{"formula": "Na₃AgO", "sg": "Pm3̄m", "xc": "DFT-r2SCAN", "directionally averaged hole effective mass (harmonic mean) [m₀]": 0.331}
{"formula": "YNb₄TcRu₄", "sg": "R3̄m", "xc": "DFT-r2SCAN", "logarithmic average phonon frequency ω_log in r2SCAN [meV]": 13.6, "intrinsic London penetration depth [nm]": 82, "clean-limit coherence length (r2SCAN) [nm]": 14, "r2SCAN superconducting gap anisotropy on the Fermi surface [%]": 54, "r2SCAN-calculated λ × mean-squared phonon energy [meV²]": 289}
{"formula": "Lu2O2S", "sg": "P-3m1", "xc": "G0W0@r²SCAN", "minimum direct G0W0 band gap (r2SCAN starting point) [eV]": 4.78, "difference between the direct and fundamental band gaps (G0W0 from r2SCAN) [eV]": 0.04, "measured": "band gap 4.48 eV (powder, diffuse reflectance)"}
{"formula": "CsBF4", "sg": "P4/n", "xc": "DFT-r2SCAN", "density ρ [g/cm^3]": 3.67, "cohesion energy [eV/atom]": 4.98, "measured": "CsBF4 (barite type, Pnma): density 3.305 g/cm³"}
{"formula": "Pt₂Al₃", "sg": "P3̄m1", "case": "-3% biaxial strain in the (0001) plane", "xc": "DFT-PBEsol", "energy relative to the unstrained structure [meV/atom]": 27.06, "mean in-plane stress σ_∥ (positive = tensile) [GPa]": -9.485}
{"formula": "Na8V15O27", "sg": "Cm", "xc": "r²SCAN+U", "remark": "the magnetic order is undecided", "net spin moment [μ_B/atom]": 0.10}
{"formula": "Mn₃FeGeAs", "sg": "P4mm", "xc": "DFT-r2SCAN", "net spin moment [μ_B/atom]": 1.90}
{"formula": "Al₂B", "sg": "P3̄m1", "xc": "DFT-r2SCAN", "density ρ [g/cm^3]": 2.85, "cohesion energy [eV/atom]": 4.44, "density of states at the Fermi level [per eV per atom]": 0.236}